First-principles data

| Formula | Space group | Case | Method | Remark | ΔH_f [eV atom⁻¹] | observed |
|---|---|---|---|---|---|---|
| V3Al | Pm-3n | - | BEEF-vdW | doubtful | -0.14 | - |
| cesium cobalt palladium selenide (Cs₂CoPd₂Se₄) | Fmmm, No. 69 | - | HSE06 | - | -0.89 | - |
| SnPb₂CaTe₂S₂ | P2/m, No. 10 | - | AM05 | doubtful: it includes the strain energy of another functional's geometry | -0.67 | - |
| Y-In-Ga compound Y₅In₂Ga | Pbam, No. 55 | - | r2SCAN | - | -0.54 | - |
| Mn-Ni-Ga compound MnNi₆Ga | P6̄m2, No. 187 | - | LDA | doubtful: it includes the strain energy of another functional's geometry | -0.14 | - |
| iron nitride (Fe₄N) | I4/mmm, No. 139 | - | PBEsol | - | -0.07 | Fe4N (Pm-3m): formation enthalpy -10.9 kJ/mol (at 298 K) |
| niobium tungsten selenide (Nb₂WSe₆) | C2/m, No. 12 | - | OFR2 | doubtful: it includes the strain energy of another functional's geometry | -0.76 | - |
| Zr5Mo2 | I4/mmm | - | PET-OMAD-S (machine-learned potential) | - | 0.03 | - |
| bismuth indium tin chloride (BiInSnCl₆) | P3̄1c, No. 163 | - | r²SCAN+rVV10 | - | -1.13 | - |
| francium thallium antimonide (Fr₂Tl₃Sb) | C2/c, No. 15 | - | r2SCAN | - | -0.26 | - |
| CaInCl3 | Cmcm | - | MACE-MPA-0 (machine-learned potential) | - | -1.89 | - |
| FeBaAtO₆ | P312, No. 149 | - | r²SCAN+U | - | -1.41 | - |
| MgAgLiGeTe₄ | I4̄, No. 82 | - | r2SCAN | - | -0.53 | - |
| kyawthuite (BiSbO₄) | - | - | r2SCAN | - | -1.52 | - |
| MgLa2TiO6 | C2/m | - | r2SCAN | - | -3.56 | - |
| gold indium silicide (Au₁₂In₅Si₂) | C2/m, No. 12 | - | r2SCAN | - | -0.10 | - |
| Zr-Ru-In compound Zr₃Ru₄In | R3̄m, No. 166 | - | r2SCAN | - | -0.63 | - |
| Mg5Ni | P4/mmm | - | SCAN | - | -0.04 | - |
| A15 OsNb₃ | Pm3̄n, No. 223 | - | r2SCAN | - | -0.31 | - |
| Nb-Pd-Cu compound NbPd₆Cu | Amm2, No. 38 | - | PBEsol | - | -0.31 | - |
| copper gallium oxide (CuGa₂O₄) | P4₁22, No. 91 | - | r²SCAN+U | - | -1.76 | CuGa2O4 (Fd-3m): formation enthalpy -1228 kJ/mol (298 K) |
| La-Ga-Al compound La₃Ga₃Al | C2/m, No. 12 | - | r2SCAN | - | -0.67 | - |
| Cu2Cd0.1Zn0.9GeTe4 | I-42m | random alloy | r²SCAN+rVV10 | - | -0.20 | - |
| Mg-W-Rh compound Mg₄WRh₅ | P4/mmm, No. 123 | - | r2SCAN | - | -0.39 | - |